{"compound": "Zr2FeIn", "space_group": "P4/mmm", "method": "DFT (PBEsol)", "E_f [eV per atom]": -0.26}
{"compound": "C15 GdIr2", "method": "optB86b-vdW", "E_f [eV per atom]": -0.80, "experimental value": "formation enthalpy = -210 kJ/mol (powder, direct synthesis calorimetry)"}
{"compound": "Ge11C", "space_group": "C2", "method": "MS0", "remark": "doubtful: it includes the strain energy of another functional's geometry", "E_f [eV per atom]": 0.37}
{"compound": "Ba2 Pu1 S6", "space_group": "P4_2/nmc, tetragonal", "method": "r2SCAN+rVV10", "E_f [eV per atom]": -1.78}